Computed values

Ga3Sr3Ge2SbO14 (P321), 300 K by r²SCAN → wavenumber below which modes carry 50% of the heat in a polycrystal with 100 nm grains 67 1/cm, wavenumber below which modes carry 90% of the heat in a polycrystal with 100 nm grains 268 1/cm
Tb2SrS4 (Pnma) by r²SCAN → G 33.4 GPa, Young's modulus E 84.8 GPa, Poisson's ratio (μ) 0.27, crystallographic density Dx 5.11 g/cm^3, B 59.9 GPa, A^U 0.29 [lab value: density 5.16 g/cm³ (CaFe2O4 type, X-ray density)]
SnCaSr2Se4 (P2/m) by r²SCAN+rVV10 → root-mean-square displacement of tin atoms along a at 298 K 0.116 angstrom, root-mean-square displacement of tin atoms along b at 298 K 0.125 angstrom, root mean square atomic displacement (Sn, ∥ c, 298 K) 0.127 angstrom, root-mean-square displacement of selenium atoms along a at 298 K 0.100 angstrom, root-mean-square displacement of selenium atoms along b at 298 K 0.100 angstrom, root mean square atomic displacement (Se, ∥ c, 298 K) 0.101 angstrom
Ni7Pd2 (P-31m) by GGA-PBEsol → net magnetic moment μ 0.57 μ_B/atom
Sn4AlPd15 (P4/mmm) by r²SCAN → average interband ε₂ between 800 and 2500 nm 43
Cs2RbLaBr6 (P21/c) by r²SCAN+rVV10 → b-axis hole mass mh,b 9.6 m₀, hole effective mass along a 21 m₀, effective mass of holes along c* 41 m₀
CuScS2 (P3m1) by HISS+SOC → average volume per atom 18.4 Å^3/atom [lab value: volume 18.40 Å³/atom (diffraction)]
BaGeN2 (I-42d) by the study of doping limits (r²SCAN, against HSE06's band edges) → EF − EV at the p-type doping limit 0.55 eV, E_CBM − E_pin for n-type doping 1.96 eV, lower of the two doping limits, each measured into the gap from its band edge 0.55 eV
IrKCs2I6 (Fm-3m) by r²SCAN+rVV10 → I 5p PDOS per atom integrated over occupied states 5.4, mean energy of the filled iodine 5p states measured from the valence band edge -1.66 eV
NpNa6O6 (R-3) by HSE → calculated VBM–CBM gap 4.28 eV
V6MgO15 (Cm) by r²SCAN → formation enthalpy -2.56 eV atom⁻¹
delafossite ScCuO2 (R-3m) by r²SCAN → mean linear thermal expansion coefficient at room temperature within the full quasi-harmonic approximation (r2SCAN) 3.7 ppm/K, r²SCAN fraction of the positive part of CTE(300 K) compensated by modes with γi < 0 37 %
rhombohedral perovskite AlLaO3, magnesium on the lanthanum site by r²SCAN with HSE06 band edges → luminescence band width at room temperature for capture of an electron by the defect with charge 0 0.62 eV
Ru7Ti4Sb6 (Im-3m) by r²SCAN → real part of the dielectric function at 633 nm 14, imaginary part of the relative permittivity at 633 nm 25
NpMn3O6F2 (C2/m) by r²SCAN+U shifted to the HSE06 gap → n(0) 2.27, electronic part of the relative permittivity (εel) 5.14, index of refraction at 589 nm 2.53, optical anisotropy Δn in the long-wavelength limit 0.355, refractive-index anisotropy at 589 nm 0.532, direct optical absorption onset E_onset at 1 μm⁻¹ 1.96 eV
Fe3Co2Ga3 (R3m) by r²SCAN → fractional change in magnetic moment per fractional change in volume 0.87, B 159 GPa